Calculated properties

- P3 S1 Sc4 [Cmmm, no. 65]: DFT-r2SCAN bulk modulus 104 GPa
- rocksalt UAs: DFT-r2SCAN (remark: doubtful) bulk modulus 68 GPa; vs experimental value: bulk modulus = 98 GPa (high-pressure X-ray diffraction)
- Ga3 Pt12 Sn1 [P4/mmm, no. 123]: DFT-r2SCAN bulk modulus 235 GPa
- H5 La2 [I4₁/amd, no. 141]: DFT-r2SCAN bulk modulus 73 GPa